DFT results

Q: What does HSE06 hybrid DFT give for tetragonal Ga2SiTe in P-4m2?
A: The cell volume per atom is 25.9 Å^3/atom.

Q: What does r2SCAN+rVV10 give for triclinic InAlSnO5 in P-1?
A: The cell volume per atom is 12.2 Å^3/atom.

Q: What does r2SCAN+U give for monoclinic MgNiFe4O8 in C2/m?
A: The cell volume per atom is 10.5 Å^3/atom.

Q: What does r2SCAN+U+rVV10 give for triclinic CoSn2F6·6H2O in P-1?
A: The cell volume per atom is 10.6 Å^3/atom.
Experimentally, CoSn2F6·6H2O (P-1) has a volume of 11.44 Å³/atom (diffraction).

Task: estimate the r2SCAN+D3(BJ) result for CH4N2S in P21212 (at 0.5 GPa).
Answer: cell volume per atom 10.2 Å^3/atom

Task: estimate the r2SCAN+U result for cubic Ca3Cr2Ti3O12 in Ia-3d.
Answer: cell volume per atom 12.1 Å^3/atom

Q: What does r2SCAN meta-GGA give for tetragonal YHfNi in P4/nmm?
A: The cell volume per atom is 21.5 Å^3/atom.

Task: estimate the HSE06 hybrid DFT result for cubic BaSrMgWO6 in F-43m.
Answer: cell volume per atom 12.8 Å^3/atom

Task: estimate the r2SCAN+rVV10 result for tetragonal Li2MgGeTe4 in I-4.
Answer: cell volume per atom 30.9 Å^3/atom

Task: estimate the HSE06+D3 result for C15 TaV2 in Fd-3m.
Answer: cell volume per atom 14.1 Å^3/atom
As measured, TaV2 (Fd-3m) has a volume of 15.29 Å³/atom (diffraction).

Task: estimate the r2SCAN meta-GGA result for cubic HfFe4Pd in F-43m.
Answer: cell volume per atom 13.7 Å^3/atom

Q: What does r2SCAN meta-GGA give for orthorhombic Au3AgIn3Sb2 in C2221?
A: The cell volume per atom is 24.0 Å^3/atom.

Q: What does r2SCAN+rVV10 give for monoclinic Ca2SnGeSe4 in P2/m?
A: The cell volume per atom is 25.6 Å^3/atom.

Q: What does r2SCAN+U give for monoclinic KCo2ScF8 in C2/m?
A: The cell volume per atom is 14.7 Å^3/atom.

Q: What does r2SCAN+rVV10 give for cubic Pb in Fm-3m?
A: The cell volume per atom is 30.5 Å^3/atom.
As measured, Pb (Fm-3m) has a volume of 30.33 Å³/atom (diffraction).

Q: What does r2SCAN meta-GGA give for In4PAsSb2 in Aem2 (at 0.5 GPa)?
A: The cell volume per atom is 30.6 Å^3/atom.